Task: estimate the HSE03 result for Hf2Zr2NbN5(110) surface (space group I4mm, #107) (9.0 Å thick).
Answer: density of states within about 0.2 eV of the Fermi energy 0.212 states/eV per atom

Q: What does r2SCAN+rVV10 give for YPtAuCd (space group F-43m, #216)?
A: The net magnetization is 0.0 μB per atom.

Task: estimate the r2SCAN result for La2PbHfO6 (space group R3, #146) (fixed La2PbTiO6 cell).
Answer: absorption edge at α = 10 μm⁻¹ 3.673 eV, reflectivity R(λ = 589 nm) 15.32 %, n at 589 nm 2.286, imaginary refractive index (589 nm) 0.000, n at 193 nm 2.598 and imaginary refractive index (193 nm) 1.375

Task: estimate the r2SCAN result for Ag2GeO3 (space group P212121, #19).
Answer: √⟨u²⟩ per Cartesian component for Ag at 0 K 0.046 angstrom, √⟨u²⟩ per Cartesian component for Ge at 0 K 0.039 angstrom and √⟨u²⟩ per Cartesian component for O at 0 K 0.062 angstrom

Q: What does r2SCAN+U give for LiPuO4 (space group P21/c, #14)?
A: The Pu spin moment magnitude (with SOC) is 0.93 μ_B.

Q: What does r2SCAN+rVV10 give for UO2(O2)·4H2O (space group C2/c, #15)?
A: The elastic stiffness C11 is 60.0 GPa, the elastic stiffness C12 is 20.0 GPa, the elastic stiffness C13 is 21.2 GPa, the elastic stiffness C22 is 29.9 GPa, the elastic stiffness C23 is 19.1 GPa and the elastic stiffness C33 is 80.2 GPa.

Q: What does r2SCAN give for Y4O (space group Pm-3m, #221)?
A: The Y-4d N(E_F) per eV per Y atom is 0.84 and the O-2p N(E_F) per eV per O atom is 0.041.

Q: What does r2SCAN + spin-orbit coupling give for C6H5AsN2S2 (space group P-1, #2)?
A: The valence-band spin splitting Δ_v is 0.00 meV, the spin-splitting coefficient α_VB is 0.00 eV Å, the conduction-band spin splitting is 0.00 meV and the spin-splitting coefficient α for conduction electrons is 0.00 eV Å.

Task: estimate the r2SCAN result for Sr2Pd3InAs4 (space group P-4m2, #115).
Answer: magnitude of the In quadrupole coupling constant 46.1 MHz and highest nuclear quadrupole resonance frequency of indium 7.68 MHz

Q: What does r2SCAN+rVV10 give for orthorhombic Sb2Se3 (space group Pnma)?
A: The orientation-averaged linear expansion coefficient α(300 K) is 15.4 ppm/K, the mean coefficient of linear thermal expansion from 300 to 1000 K is 15.5 ppm/K, the Gruneisen constant at 300 K is 0.75, the thermal pressure coefficient γ_V at 300 K is 1.1 MPa/K, the ZPE-induced relative change in equilibrium volume is 0.22 % of volume and the average atomic volume at 300 K is 28.19 Å^3/atom.
Experimentally, it has a volume of 27.09 Å³/atom (diffraction).

Q: What does r2SCAN+U give for LiVO(PO4)·2H2O (space group Cmce, #64)?
A: The volume per atom is 9 Å^3/atom.
In experiments on it, the volume is 9.20 Å³/atom (223 K, diffraction).

Task: estimate the r2SCAN with HSE06 band edges result for a silicon vacancy (VSi) in Cu2BeSiS4 (space group I-42m, #121) (remark: further charges may be stable).
Answer: E_ZPL (hole capture, initial charge -2) 1.39 eV, Franck–Condon shift for hole capture at charge -2 0.14 eV, photoluminescence peak energy for radiative recombination of a valence-band hole with the defect in charge state -2 1.25 eV and PL FWHM (300 K, hole capture, initial charge -2) 0.20 eV

Q: What does HSE06 give for rhenium on the titanium site (ReTi) in a-Ti–O (33.3 at.% Ti and 66.7 at.% O) (averaged over sites) (remark: this method missed its lab check; a learned potential made the glass)?
A: The vertical defect level above E_v, charge state +3 to +2 is 3.08 eV, the vertical defect level below E_c, charge state +3 to +2 is 1.16 eV, the vertical defect level above E_v, charge state +2 to +3 is 1.09 eV, the vertical defect level below E_c, charge state +2 to +3 is 3.15 eV, the vertical defect level above E_v, charge state +2 to +1 is 3.68 eV and the vertical defect level below E_c, charge state +2 to +1 is 0.56 eV.

Q: What does r2SCAN give for LaCoAl2 (space group Cmcm, #63)?
A: The ε_2 at 0.5 eV excluding the intraband (Drude) term is 45, the ε_2 at 0.75 eV excluding the intraband (Drude) term is 46, the ε_2 at 1 eV excluding the intraband (Drude) term is 31, the ε_2 at 1.25 eV excluding the intraband (Drude) term is 32, the ε_2 at 1.5 eV excluding the intraband (Drude) term is 23 and the ε_2 at 2 eV excluding the intraband (Drude) term is 20.

Task: estimate the r2SCAN+rVV10 result for P4/mbm Hf3Ge2(100) on P4/mbm Hf3Si2(100).
Answer: work of separation 4.91 J/m2, minimum distance across the interface d_min 2.53 angstrom and contact potential difference Φ(film) − Φ(substrate) -0.761 eV

Task: estimate the r2SCAN result for Ta4BC (space group P2/m, #10).
Answer: ε_2 at 0.5 eV excluding the intraband (Drude) term 18, ε_2 at 0.75 eV excluding the intraband (Drude) term 28, ε_2 at 1 eV excluding the intraband (Drude) term 27, ε_2 at 1.25 eV excluding the intraband (Drude) term 26, ε_2 at 1.5 eV excluding the intraband (Drude) term 22 and ε_2 at 2 eV excluding the intraband (Drude) term 20